We ran DFT (LDA) on HfRhCo4 (F-43m, no. 216) (remark: doubtful: it includes the strain energy of another functional's geometry) and found that its E_form is -0.26 eV per atom. When ZnBeTe2 (P-4m2, no. 115) (T/K = 300) is calculated with r²SCAN+rVV10, the a-axis κ_ph within one 100 nm crystallite is 10 W m⁻¹ K⁻¹, the lattice thermal conductivity along the b axis within a single 100 nm grain is 10 W m⁻¹ K⁻¹ and the lattice thermal conductivity κ_L of an individual 100 nm crystallite along the c axis is 7.4 W m⁻¹ K⁻¹. When Ba6TeSe2S3 (C2/m, no. 12) is calculated with r²SCAN+rVV10, the C46 is -5.7 GPa. When Al7N2As5 (Cm, no. 8) is calculated with DFT (r2SCAN), the calculated highest occupied to lowest unoccupied eigenvalue gap is 0.078 eV. When Hf4N3 (R-3m, no. 166) is calculated with DFT (r2SCAN), the calculated electronic band gap is 0.00 eV. We ran r²SCAN+rVV10 with HSE06 band edges on a cubic CdS (110)/monoclinic AlWO4 (20-1) stack and found that its valence band offset E_v(CdS) − E_v(AlWO4) is 1.26 eV and its conduction band offset E_c(CdS) − E_c(AlWO4) is 1.04 eV. When K2CaCdSb2 (P-4m2, no. 115) (under uniaxial strain of -1.2% in the [100] direction) is calculated with DFT (r2SCAN), the strain-induced change in total energy is 0.689 meV/atom and the uniaxial stress (tension positive) is -0.531 GPa. We ran DFT (r2SCAN) on an Al substitutional on Hf next to an Y substitutional on Hf in ordered Hf0.5Zr0.5O2 (Pc, no. 7) (ordered alloy phase) and found that its pairing energy (> 0 is attractive) for Al_Hf (q = -1) + Y_Hf (q = -1) ⇌ (Al_Hf-Y_Hf) (q = -2) is -0.01 eV. We ran r²SCAN+rVV10 on wurtzite mercury(II) selenide and found that its modulus of rigidity (G) is 12.2 GPa, its Young's modulus is 34.0 GPa, its Poisson's ratio (μ) is 0.39, its calculated density is 8.00 g/cm^3, its bulk modulus is 53.0 GPa and its universal anisotropy index A^U is 0.37. In experiments on HgSe (F-43m), the shear modulus is 14.8 GPa (isotropic average of measured elastic constants) and the Poisson's ratio is 0.361 (isotropic average of measured elastic constants). In experiments on HgSe (tiemannite, F-43m), the density is 8.239 g/cm³ (X-ray). In experiments on HgSe (zinc blende, F-43m), the bulk modulus is 51.6 GPa (high-pressure elastic constant measurement). We ran DFT (r2SCAN) on CaRhSi2 (Cmcm, no. 63) (remark: elastically unstable) and found that its C44 is 53.6 GPa, its C55 is 31.2 GPa and its C66 is -4.6 GPa. We ran DFT (r2SCAN) on Tl2SnF4 (P21/m) and found that its electron band mass is 0.89 m₀. We ran DFT (r2SCAN) on zircon-type ScPO4 (I41/amd) (at 600 K) and found that its phonon frequency below which 50% of the heat is carried is 127 1/cm and its phonon frequency below which 90% of the heat is carried is 347 1/cm. When BaZn2In2 (I4/mmm, no. 139) is calculated with DFT (r2SCAN), the principal EFG component V_zz at the Ba site is 3.05 ×10²¹ V/m², the electric field gradient asymmetry η at the barium nucleus is 0.00, the Ba NQCC (absolute value) is 17.4 MHz, the maximum barium nuclear quadrupole resonance (NQR) frequency is 8.70 MHz, the principal EFG component V_zz at the Zn site is -2.25 ×10²¹ V/m² and the electric field gradient asymmetry η at the zinc nucleus is 0.00. We ran DFT (r2SCAN) on RbBiMo2O8 (P21/c) and found that its electron effective mass m_e* along the c direction is 1.0 m₀, its electron effective mass along the b axis is 10 m₀ and its electron effective mass m* parallel to the reciprocal axis a* is 47 m₀. We ran DFT-PBEsol on AuZn2Ag (P4/mmm) and found that its E_form is -0.15 eV per atom. When Sc6HfZr2 (C2/m) is calculated with DFT (r2SCAN), the principal EFG component V_zz at the Hf site is 12.9 ×10²¹ V/m², the electric field gradient asymmetry η at the hafnium nucleus is 0.22, the Hf NQCC (absolute value) is 1055 MHz, the maximum hafnium nuclear quadrupole resonance (NQR) frequency is 225 MHz, the principal EFG component V_zz at the Zr site is 5.36 ×10²¹ V/m² and the electric field gradient asymmetry η at the zirconium nucleus is 0.14. When Nb5Ga4 (P6_3/mcm, no. 193) is calculated with DFT (r2SCAN), the 450 nm reflectance is 50 %, the 550 nm reflectance is 51 %, the 633 nm reflectance is 56 % and the 650 nm reflectance is 57 %. When glassy (ZnO)0.824(In2O3)0.176 is calculated with r²SCAN+rVV10 (remark: a learned potential made the glass), the high-frequency dielectric constant is 4.51 and the static dielectric constant is 14.4. When Sr2IrZn2 (C2/m, no. 12) is calculated with DFT (r2SCAN), the C46 is 2.2 GPa. We ran PET-OMat-S (machine-learned potential) on CoNiCuAl2 (P3m1) and found that its C44 is 43.80 GPa, its polycrystalline Poisson's ratio ν (Hill average) is 0.322, its longitudinal wave speed c_L in a polycrystal is 5.969 km/s, its speed of sound (shear waves, polycrystal) is 3.057 km/s and its θ_D from elastic constants is 430.3 K. We ran r²SCAN+U on BiTiWO6 (C2) and found that its abs(m_spin) on W (SOC) is 0.40 μ_B and its total spin magnetization with SOC is 0.94 μB per formula unit. When In2AlP2As (P3m1, no. 156) ((0001) biaxial strain, ε = -3%) is calculated with hybrid DFT (HSE06), the calculated smallest direct gap is 1.863 eV. We ran PET-OMat-S (machine-learned potential) on Sn2Ge5C (Cmm2, no. 35) (remark: without LO-TO splitting) and found that its highest-frequency Γ mode without LO–TO splitting is 464 1/cm. When Na3MnCr3O8 (R-3m, no. 166) is calculated with r²SCAN+U, the hull distance is 0.0 meV/atom and the calculated density is 4.21 g/cm^3. When MgCd3S2Se2 (R3m) is calculated with DFT-PBEsol, the mean atomic volume is 20.5 Å³/atom. We ran DFT (r2SCAN) on Cs2TcClF5 (I4mm) and found that its hull distance is 27 meV/atom, its cohesive energy of the solid is 4.15 eV per atom and its calculated density is 4.06 g/cm^3. When TiW2AlC2 (P6_3/mmc, no. 194) is calculated with DFT (r2SCAN), the E_form is -0.43 eV per atom. When a Si substitutional on Al in Sr3AlSb3 (Cmce, no. 64) is calculated with r²SCAN+rVV10 with HSE06 band edges, the (0/+) defect level above the top of the valence band is 0.83 eV and the (0/+) defect level below the bottom of the conduction band is 0.20 eV. When Ho4S3 (R-3m, no. 166) is calculated with r²SCAN with the coupling to phonons, the linear specific heat coefficient at the r2SCAN level is 7.26 mJ/(mol K²). We ran r²SCAN with HSE06 band edges on a K substitutional on Ba in barium pentatitanate (P2_1/c, no. 14) (at the chemical potential limit most favorable to the defect) and found that its energy of defect formation with the Fermi level at the gap centre is 0.77 eV. When ordered Zr0.5Ti0.5N (I4_1/amd, no. 141) is calculated with DFT (r2SCAN), the interband ε_2 at 0.5 eV is 13, the interband ε_2 at 0.75 eV is 3.9, the interband ε_2 at 1 eV is 2.0, the interband ε_2 at 1.25 eV is 1.7, the interband ε_2 at 1.5 eV is 1.4 and the interband ε_2 at 2 eV is 1.5. We ran hybrid DFT (HSE06) on CaCo4As12 (Im-3, no. 204) and found that its calculated single-spin-channel band gap is 0.68 eV.